Computed values

Crystal & Space group & System & Method & Average volume per atom [A^3/atom] & lab value \\
\hline
BHSe & #12 & - & r²SCAN+rVV10 & 14.7 & - \\
Sr$_2$Ag$_5$Zn$_2$ & #123 & - & r2SCAN & 22.0 & - \\
NaPdIn$_2$ & #225 & - & r2SCAN & 19.6 & - \\
Ta$_3$N & #71 & - & rev-vdW-DF2 & 14.7 & - \\
CaY2Ag2Al7 & R-3m & - & r2SCAN & 19.6 & - \\
CuSnBi & #186 & at 1 gigapascals & PBEsol & 23.5 & - \\
LuYO$_2$(O$_2$) & #8 & - & r2SCAN & 12.5 & - \\
MgBi$_2$O$_6$ & #136 & uniaxial strain ε = +3% along [110] & r2SCAN & 13.1 & - \\
ordered Rb$_{0.5}$K$_{0.5}$Sr$_{0.75}$Ca$_{0.25}$Bi & #42 & - & optB88-vdW & 46.3 & - \\
Mn3AlAs3 & P42/mnm & - & r²SCAN+rVV10 & 20.7 & - \\
B1 sodium iodide & - & - & HSE06 & 34.2 & volume = 33.90 Å³/atom (diffraction) \\
RbCuMn$_2$Cl$_7$ & #119 & - & r²SCAN+U & 23.6 & - \\
chalcopyrite ZnGeP2 & I-42d & - & r2SCAN & 19.9 & volume = 20.05 Å³/atom (diffraction) \\
TiSiS & #129 & - & r2SCAN & 14.9 & - \\
AcZrNbO$_6$ & #10 & - & PBE0 & 15.0 & - \\
Tl$_3$YSe$_3$ & #11 & - & r²SCAN+rVV10 & 31.3 & - \\
YZr$_3$C$_2$S$_2$ & #156 & - & r2SCAN & 16.3 & - \\
PbSbO$_2$Cl & #63 & - & BEEF-vdW & 20.0 & volume = 18.69 Å³/atom (diffraction) \\
Fe$_6$C$_3$N$_2$ & #166 & - & r²SCAN+rVV10 & 9.0 & - \\
VCr$_3$ & #225 & - & r2SCAN & 12.8 & - \\
Na$_3$Mn$_2$CrSe$_6$ & #12 & - & r2SCAN & 21.2 & - \\
Na$_4$Ca$_2$SiAs$_4$ & #9 & - & r²SCAN+rVV10 & 24.3 & - \\
Na$_4$Cu$_2$Te$_2$S & #63 & - & r2SCAN & 27.6 & - \\
C$_{16}$H$_{16}$N$_4$OS & #2 & - & r²SCAN+rVV10 & 9.8 & - \\